Experimentally, CaH2 (Pnma) has a volume of 11.98 Å³/atom (diffraction). With DFT-r2SCAN, we obtain for CaH₂ (Fm-3m) an average volume per atom of 13.3 Å^3/atom.